Computed values

NaPb2ScO6 (space group R3) by r2SCAN → Pb 6s orbital occupancy per atom 1.0, DOS-weighted average of E − E_VBM over occupied Pb 6s states -6.48 eV, Pb 6p orbital occupancy per atom 0.9, DOS-weighted average of E − E_VBM over occupied Pb 6p states -2.85 eV, Sc 3d orbital occupancy per atom 1.1, DOS-weighted average of E − E_VBM over occupied Sc 3d states -1.94 eV
triclinic Pt4Ni7Nb (space group P-1, #2) by r2SCAN → ρλ along the worst axis 14.6 ×10⁻¹⁶ Ω m², spin polarization of the current 19 %
tetragonal PdRhNi2 (space group P4/mmm, #123) by r2SCAN → volume 12.7 Å³ per atom
monoclinic Sn8Ag3Sr3 (space group C2/m, #12) by r2SCAN → average QTAIM atomic volume of Sr 20.6 Å^3, average QTAIM atomic volume of Ag 24.6 Å^3, average QTAIM atomic volume of Sn 30.6 Å^3
V6MnIn (space group Pm-3) by r2SCAN → reflectance at 450 nm 56 %, reflectance at 550 nm 60 %, reflectance at 633 nm 65 %, reflectance at 650 nm 66 %
La2CCl2 (space group P-3m1) by r2SCAN+D3(BJ) (remark: without LO-TO splitting) → top zone-centre optical mode 451 cm^-1
SrMg9Zn2 (space group I41/amd) by r2SCAN → hyperbolic bandwidth 0.00 eV, ⟨ε_2^inter⟩ (800–2500 nm) 78
zircon-type HfSiO4, (100) surface plane by HSE06, as a correction to r2SCAN+rVV10 → surface ionisation energy calculated with HSE06 9.12 eV, surface hybrid-functional (HSE06) electron affinity at the most stable facet 1.84 eV
orthorhombic PtTiSi (space group Pnma, #62) by r2SCAN → elastic constant C44 108 GPa, elastic constant C55 114 GPa, elastic constant C66 118 GPa
monoclinic MoYB3 (space group P21/m, #11) by r2SCAN → average QTAIM atomic volume of Y 14.2 Å^3, average QTAIM atomic volume of Mo 14.7 Å^3, average QTAIM atomic volume of B 9.6 Å^3
orthorhombic AuF4 (space group Fdd2, #43), transition: Néel by HSE06 fit to orders → Curie–Weiss temperature Θ_CW from a spin-model fit to HSE06 energies of magnetic orders -26 K
amorphous Ga7Se93 by r2SCAN+rVV10 (remark: a learned potential made the glass; this method failed its lab check; its conductivities tend to be low) → κ_AF at 100 K 0.129 W m-1 K-1, κ_AF at 150 K 0.135 W m-1 K-1, κ_AF at 200 K 0.138 W m-1 K-1, κ_AF at 250 K 0.139 W m-1 K-1, κ_AF at 400 K 0.141 W m-1 K-1, κ_AF at 500 K 0.141 W m-1 K-1
tetragonal NiCo2Sc3 (space group P4/mmm, #123) by r2SCAN → Sc 3d partial density of states at the Fermi level per eV per Sc atom 0.32, Co 3d partial density of states at the Fermi level per eV per Co atom 0.12, Ni 3d partial density of states at the Fermi level per eV per Ni atom 0.25
TaWMo4RuIr (space group Pmm2) by optB88-vdW (remark: doubtful: it includes the strain energy of another functional's geometry) → E_form -0.07 eV/atom
monoclinic Cu(IO3)2·2H2O (space group P21/c, #14) by HSE06 → magnitude of the largest Cu magnetic moment within atomic spheres 0.79 Bohr magnetons
trigonal Ga6Hf10N (space group P-31m, #162) by r2SCAN → average QTAIM atomic volume of Hf 16.1 Å^3, average QTAIM atomic volume of Ga 22.6 Å^3, average QTAIM atomic volume of N 12.5 Å^3
tetragonal Sn2GeSi (space group P-4m2, #115) by PBEsol on HSE06 bands + SOC → μ_n (directional avg., T = 300 K) 14290 cm2/V·s, μ_n (⊥ c, T = 300 K) 13440 cm2/V·s, electron mobility μ_e in the c direction at 300 K 15980 cm2/V·s, hole mobility in the ab plane at 300 K 1508 cm2/V·s
MgAgAs-type SnAuSc, at T = 300 K by r2SCAN → κ_lat 11 W m-1 K-1, κ_L (isotopically pure) 11 W m-1 K-1, phonon thermal conductivity for a grain size of 100 nm 5.2 W m-1 K-1, phonon thermal diffusivity 6.1 mm²/s, heat capacity at constant volume (C_v) 1.76 MJ/(m³ K), heat-capacity-weighted anharmonic phonon linewidth as a percentage of frequency 0.66; vs observed: thermal conductivity 11 W/(m K) (polycrystal, 295 K, less the electrons' part, flash diffusivity with Dulong-Petit heat capacity)
orthorhombic Nb2ScO2N3 (space group Cmcm, #63) by r2SCAN → volume 13.0 Å³ per atom
tetragonal AlCuGeS4 (space group I-4, #82), at T = 300 K by r2SCAN → κ_lat 9.2 W m-1 K-1, κ_L (isotopically pure) 9.4 W m-1 K-1, phonon thermal conductivity for a grain size of 100 nm 4.0 W m-1 K-1, phonon thermal diffusivity 5.1 mm²/s, heat capacity at constant volume (C_v) 1.80 MJ/(m³ K), heat-capacity-weighted anharmonic phonon linewidth as a percentage of frequency 1.7
cubic VCo2Ge (space group Fm-3m, #225) by r2SCAN → total magnetic moment per atom 0.75 μB per atom
monoclinic AlLaSe2 (space group Pm, #6) by r2SCAN → G 39.0 GPa, elastic modulus 96.6 GPa, Poisson's ratio 0.24, crystal density 5.38 g/cm^3, B 60.9 GPa, Ranganathan–Ostoja-Starzewski anisotropy index 0.27
Cu5Sc5O13 (space group P1), (100) surface, ending in O over Sc, from the bulk band edges by HSE06 → valence band maximum below the vacuum level 6.79 eV
orthorhombic PtNi5Fe6 (space group Cmmm, #65) by r2SCAN → closest Ni–Ni contact distance 2.48 Å, d_NN(Fe–Ni) 2.49 Å, d_NN(Ni–Pt) 2.58 Å